compound  space group  method  result  expt.
RuV$_4$S$_8$  P6$_3$/mmc  HSE06  max. abs. magnetic moment per V atom (within atomic spheres) 1.27 μB; max. abs. magnetic moment per Ru atom (within atomic spheres) 0.39 μB  -
Mg$_{30}$CoCrO$_{32}$  P4/mmm  HSE06  max. abs. magnetic moment per Cr atom (within atomic spheres) 2.49 μB; max. abs. magnetic moment per Co atom (within atomic spheres) 1.86 μB  -
Na$_2$AgZrF$_8$  Cmmm  HSE06  max. abs. magnetic moment per Ag atom (within atomic spheres) 0.58 μB; max. abs. magnetic moment per F atom (within atomic spheres) 0.12 μB  -
Cs3WCl7  P4/mbm  HSE06  max. abs. magnetic moment per W atom (within atomic spheres) 1.21 μB  -
Na$_2$ZnCoF$_6$  P2$_1$/c  HSE06  max. abs. magnetic moment per Co atom (within atomic spheres) 2.65 μB  -
K3MnF6  P21/c  HSE06  max. abs. magnetic moment per Mn atom (within atomic spheres) 3.30 μB  -
Bi$_6$TcO$_{12}$  P-1  HSE06  max. abs. magnetic moment per Tc atom (within atomic spheres) 0.52 μB  -
Sr2WMoO6  P21/c  HSE06  max. abs. magnetic moment per Mo atom (within atomic spheres) 1.54 μB; max. abs. magnetic moment per W atom (within atomic spheres) 0.40 μB  -
CuFe$_2$V$_3$O$_{12}$  P-1  HSE06  max. abs. magnetic moment per Fe atom (within atomic spheres) 3.99 μB; max. abs. magnetic moment per O atom (within atomic spheres) 0.12 μB  -
Ba$_2$NpMoO$_6$  C2/m  HSE06  max. abs. magnetic moment per Np atom (within atomic spheres) 1.80 μB; max. abs. magnetic moment per Mo atom (within atomic spheres) 1.62 μB  -
CuMn2O4  Imma  HSE06  max. abs. magnetic moment per Mn atom (within atomic spheres) 4.01 μB; max. abs. magnetic moment per Cu atom (within atomic spheres) 0.72 μB; max. abs. magnetic moment per O atom (within atomic spheres) 0.12 μB  -
Ba$_4$YIr$_3$O$_{12}$  C2/m  HSE06  max. abs. magnetic moment per Ir atom (within atomic spheres) 0.61 μB; max. abs. magnetic moment per O atom (within atomic spheres) 0.13 μB  -
Mg30MnNbO32  P4/mmm  HSE06  max. abs. magnetic moment per Mn atom (within atomic spheres) 4.21 μB; max. abs. magnetic moment per Nb atom (within atomic spheres) 1.44 μB  -
KPt(PO$_4$)$_2$  P-3  HSE06  max. abs. magnetic moment per Pt atom (within atomic spheres) 0.29 μB  -
CsNaHg2F8  P-1  HSE06  max. abs. magnetic moment per Hg atom (within atomic spheres) 0.35 μB; max. abs. magnetic moment per F atom (within atomic spheres) 0.18 μB  -
Rb2ZnF5  P4/mmm  HSE06  max. abs. magnetic moment per Zn atom (within atomic spheres) 0.30 μB; max. abs. magnetic moment per F atom (within atomic spheres) 0.18 μB  -
FeRhF$_6$  P-31c  HSE06  max. abs. magnetic moment per Fe atom (within atomic spheres) 4.12 μB  -
Fe$_3$Br$_8$  C2/m  HSE06  max. abs. magnetic moment per Fe atom (within atomic spheres) 3.88 μB; max. abs. magnetic moment per Br atom (within atomic spheres) 0.18 μB  -
NiPtSbO$_6$  P4$_2$nm  HSE06  max. abs. magnetic moment per Ni atom (within atomic spheres) 1.77 μB; max. abs. magnetic moment per Pt atom (within atomic spheres) 0.34 μB; max. abs. magnetic moment per O atom (within atomic spheres) 0.18 μB  -
Fe2TiO5  Cmc21  HSE06  max. abs. magnetic moment per Fe atom (within atomic spheres) 3.93 μB  -
Lu$_2$FeTiO$_6$  P-1  HSE06  max. abs. magnetic moment per Fe atom (within atomic spheres) 3.44 μB  -
Ag(VO)2(PO4)2  P21/c  HSE06  max. abs. magnetic moment per V atom (within atomic spheres) 0.72 μB; max. abs. magnetic moment per O atom (within atomic spheres) 0.11 μB  -
CaCrO$_3$  P-1  HSE06  max. abs. magnetic moment per Cr atom (within atomic spheres) 1.64 μB  CaCrO3 (perovskite, Pnma): ordered moment 1.2 μB (for Cr, quoted experimental value)
MgNb$_4$VO$_{12}$  P1  HSE06  max. abs. magnetic moment per V atom (within atomic spheres) 2.00 μB  -
Ca4MnF10  R-3m  HSE06  max. abs. magnetic moment per Mn atom (within atomic spheres) 4.37 μB  -
Ti$_4$O$_3$N  Pm-3m  HSE06  max. abs. magnetic moment per Ti atom (within atomic spheres) 1.04 μB  -
TaNi$_2$Se$_3$  P2$_1$/m  HSE06  max. abs. magnetic moment per Ni atom (within atomic spheres) 0.85 μB  -
Rb$_4$K$_3$F$_8$  C2/m  HSE06  max. abs. magnetic moment per F atom (within atomic spheres) 0.19 μB  -
RbKMnBr4  P21/m  HSE06  max. abs. magnetic moment per Mn atom (within atomic spheres) 4.40 μB  -
La$_2$Mn$_3$Sb$_3$O$_{14}$  C2/m  HSE06  max. abs. magnetic moment per Mn atom (within atomic spheres) 4.26 μB  -
CoSnO3  R-3  HSE06  max. abs. magnetic moment per Co atom (within atomic spheres) 2.62 μB  -
Ba$_3$MnSb$_2$O$_9$  C2/c  HSE06  max. abs. magnetic moment per Mn atom (within atomic spheres) 4.23 μB  ordered moment 4.08 μB (for Mn, 2.3 K, powder neutron diffraction)